Simulation summary

Hf2TiO6 [P42/mnm, No. 136]
functional: DFT (r2SCAN)
volume: 11.8 Å³/atom

La2RhPt [Amm2, No. 38]
functional: DFT (r2SCAN)
volume: 24.4 Å³/atom

LaGaSe2 [Cm], at 600 K
functional: r²SCAN+rVV10
size of cubic forces relative to harmonic forces in per cent for classical thermal motion: 27
percent of heat-carrying phonon scattering due to four-phonon processes: 10
coherence contribution to lattice thermal conductivity in percent: 14

Li2Sc(HPO4)(PO4) [P21, No. 4]
functional: DFT (r2SCAN)
⟨V_Bader⟩(Li): 3.1 Å³
⟨V_Bader⟩(Sc): 8.3 Å³
⟨V_Bader⟩(H): 1.2 Å³
⟨V_Bader⟩(P): 2.8 Å³
⟨V_Bader⟩(O): 15.8 Å³

K2LaTh5O11N [P21/m], (102) surface
functional: DFT (r2SCAN)
remark: a learned potential puts a cut that couldn't be used 0.11 J/m² lower
depth of the conduction band minimum below the vacuum level in semilocal DFT: 0.99 eV
surface IE (semilocal DFT): 4.22 eV

Nb3Co [Pm-3n, No. 223], neutral antisite cobalt on the niobium sublattice (Co_Nb), 32-atom cell, Nb-rich growth conditions
functional: MS-B86bl
remark: doubtful: it includes the strain energy of another functional's geometry
formation energy E_f: 0.90 eV

LaPtGa2Ge [I4mm, No. 107]
functional: DFT (r2SCAN)
plasma energy: 4.11 eV
r.m.s. Fermi speed: 6.97 ×10⁵ m/s
ρ0λ product: 21.0 ×10⁻¹⁶ Ω m²
plasma frequency along the direction where it is lowest: 4.08 eV
largest principal plasma frequency: 4.17 eV
ρλ product along the best axis: 19.7 ×10⁻¹⁶ Ω m²

RbCrTeO6 [P312], at 5 GPa
functional: DFT (r2SCAN)
volume: 14.3 Å³/atom

Cd2HgSeTe2 [P3m1]
functional: PET-OMAD-S (machine-learned potential)
formation energy from the elements: -0.33 eV atom⁻¹

MgScInS4 [Imma, No. 74]
functional: r²SCAN+rVV10
theoretical density: 3.38 g cm⁻³
energy relative to the most stable decomposition products: 19 meV atom⁻¹
atomization energy per atom: 4.53 eV atom⁻¹

PtTi3N2 [P63/mmc, No. 194]
functional: DFT (r2SCAN)
density of states at the Fermi level: 0.43 per eV per atom

K2YO6I [Fm-3m, No. 225], +2% equibiaxial strain in (001)
functional: rVV10
lowest zone-center optical phonon frequency (negative if imaginary): 77.01 1/cm

Ba2GeSe [Cmcm, No. 63]
functional: r²SCAN+rVV10
single-crystal elastic constant C11: 72.7 GPa
single-crystal elastic constant C12: 25.5 GPa
single-crystal elastic constant C13: 28.2 GPa
single-crystal elastic constant C22: 52.6 GPa
single-crystal elastic constant C23: 15.5 GPa
single-crystal elastic constant C33: 60.1 GPa

M-type TbTaO4
functional: DFT (r2SCAN)
remark: 4f levels left out
ΔE_hull: 0.0 meV atom⁻¹
theoretical density: 9.04 g cm⁻³
SOC-corrected formation energy: -3.555 eV atom⁻¹

Pd5Zn2Sb [Fmm2], 121Sb Mössbauer spectrum
functional: DFT (r2SCAN)
δ(Sb) relative to InSb: 1.38 mm/s
eQV_zz(Sb): -0.45 mm/s
main component Vzz of the EFG tensor at Sb: 1.02 ×10²¹ V/m²
asymmetry parameter η of the Sb EFG tensor: 0.91

Eu4CdSTe4 [R3m, No. 160]
functional: PET-OMat-S (machine-learned potential)
lowest zone-center optical phonon frequency (negative if imaginary): 30.80 1/cm

Tl3Rh2NpSe6 [C2/m, No. 12]
functional: DFT (r2SCAN)
calculated band gap Eg: 0.00 eV

SiGe5 [P21/m]
functional: DFT (r2SCAN)
average nearest-neighbor distance at the 4-coordinate Si site: 2.409 angstrom

Ba3Bi2(PO4)4 [C2/c, No. 15], (20-1) face, BiO-terminated, with 3 O beneath
functional: DFT (r2SCAN)
E_surf: 0.59 J/m²

LiO [C2/m], -2.4% uniaxial strain along [010]
functional: PET-OMat-S+D3(BJ) (machine-learned potential)
volume: 8.6 Å³/atom
experiment: unstrained LiO (P63/mmc): volume = 8.37 Å³/atom (diffraction)

Ba2TeS [P63/mmc, No. 194], temp. 300 K
functional: r²SCAN+rVV10
median free path of the heat carriers: 19 nm
median vg of heat-carrying phonons: 1.7 km s⁻¹
median lifetime of the phonons responsible for heat conduction: 11 ps

Ag2HgSnTe3S [Cm], holes
functional: r²SCAN with spin–orbit coupling
remark: The undoped crystal's own electrons and holes change the coefficient by 10 μV/K or more up to 10¹⁸ per cm³ at 300 K, up to 10¹⁹ at 600 K and up to 10²⁰ at 900 K, and the second set's often at heavier doping and lower temperature too. Those values, of which some even have their sign reversed, hang on the gap, and on giving electrons and holes the same relaxation time. r2SCAN usually makes a gap too narrow. HSE06 gives these bands a gap of 0.43 eV
(PF/τ)_max (300 K, abs(S) ≥ 100 μV/K): 6.1 ×10¹⁰ W/(m K² s)

Ru5Pt [P-6m2, No. 187]
functional: DFT (PBEsol)
lowest zone-center optical phonon frequency (negative if imaginary): 72.48 1/cm
phonon contribution to the basal-plane electrical resistivity at 300 K: 8.725 uOhm cm
ρph(300 K) along c: 14.37 uOhm cm
EPC constant λ: 0.444
mean free path le of conduction electrons at 300 K: 6.197 nm

F-43m TiPtSn(110) on Fd-3m ZnGa2O4(110)
functional: r²SCAN+rVV10 with HSE06 band edges
VBO (TiPtSn relative to ZnGa2O4): 3.23 eV
CBO (TiPtSn relative to ZnGa2O4): 0.01 eV